DFT results

1. alpha-Al2O3, Hf on the Al site next to N on the O site (Hf_Al–N_O): HSE06 hybrid DFT (remark: Hf_Al–N_O(+4) may not be converged) net spin moment (charge +4) 0 μB
2. Ni3Sn4 (No. 12): r2SCAN meta-GGA density 8.71 g/cm³, energy above competing phases 7 meV/atom, cohesive energy 4.03 eV/atom, states at Fermi level 0.39 per eV per atom [observed: density 8.65 g/cm³ (298 K)]
3. LiTaIr2 (No. 225): r2SCAN meta-GGA states at the Fermi level per eV per atom of its element (Ta 5d) 0.027, states at the Fermi level per eV per atom of its element (Ir 5d) 0.073
4. trigonal MgBr2(0001) covered by tetragonal SnO(001): r2SCAN+rVV10 work of separation 0.165 J/m², shortest distance across 3.90 Å, interface dipole 0.112 eV
5. YbAs2O6 (No. 162): r2SCAN meta-GGA net magnetic moment 0.00 μB per atom
6. Sr3CaNi2W2O12 (No. 1): HSE06 hybrid DFT electronic permittivity 4.36, refractive index 2.09, birefringence 0.008, reflectance below the gap 0.124, electronic polarisability 30.6 Å³ per formula unit
7. Sr2LaPd4Ge4 (Immm): r2SCAN meta-GGA shear modulus 33.5 GPa, Young's modulus 88.9 GPa, Poisson ratio 0.33, density 7.17 g/cm³, hydrostatic bulk modulus 84.1 GPa, universal anisotropy index 0.13
8. BeH2 (No. 122): DFT (PBEsol) volume 7.6 Å³ per atom [observed: BeH2 (Ibam): volume 8.09 Å³/atom (diffraction)]
9. Fe2PdAs2 (No. 139): r2SCAN meta-GGA density 8.11 g/cm³, energy above competing phases 334 meV/atom, cohesive energy 3.71 eV/atom, states at Fermi level 0.30 per eV per atom
10. BaScCo4P4 (P4/mmm): r2SCAN meta-GGA formation energy -0.90 eV per atom
11. (101)-oriented Hg2SiTe4 surface (No. 121), d_slab = 16.7 Å: TM surface electron affinity 4.09 eV
12. SnCdS2 (No. 5): r2SCAN meta-GGA (remark: doubtful: it relaxed to a cell whose proportions differ from the given one's by over 8%) computed band gap 1.08 eV
13. Gd3TaO7 (Pnma): r2SCAN meta-GGA elastic constant (C44) 73.8 GPa, elastic constant (C55) 74.1 GPa, elastic constant (C66) 108 GPa
14. Ba6PTe2Br3 (No. 12): r2SCAN+rVV10 electrons per atom (filled shells, Ba 5p) 5.9, band centre from the Fermi level (filled shells, Ba 5p) -14.89 eV, electrons per atom (filled shells, P 3p) 5.0, band centre from the Fermi level (filled shells, P 3p) -2.30 eV, electrons per atom (filled shells, Te 5s) 1.8, band centre from the Fermi level (filled shells, Te 5s) -11.79 eV
15. HfZr2Au6 (No. 12): r2SCAN meta-GGA interband ε2 (3 eV) 14, interband ε2 (5 eV) 14
16. Cs6BiSbSe6 (No. 160): r2SCAN meta-GGA density 4.517 g/cm³, mean distance to the nearest neighbour 3.026 Å, lattice constant a 11.73 Å, lattice constant c 14.84 Å, mean distance from the Se site to its first shell of neighbours 2.614 Å